[DFT-LDA] NiSi (space group Pmmn): mean atomic volume = 11 Å^3/atom; vs measured: NiSi (Pnma): volume = 12.15 Å³/atom (diffraction)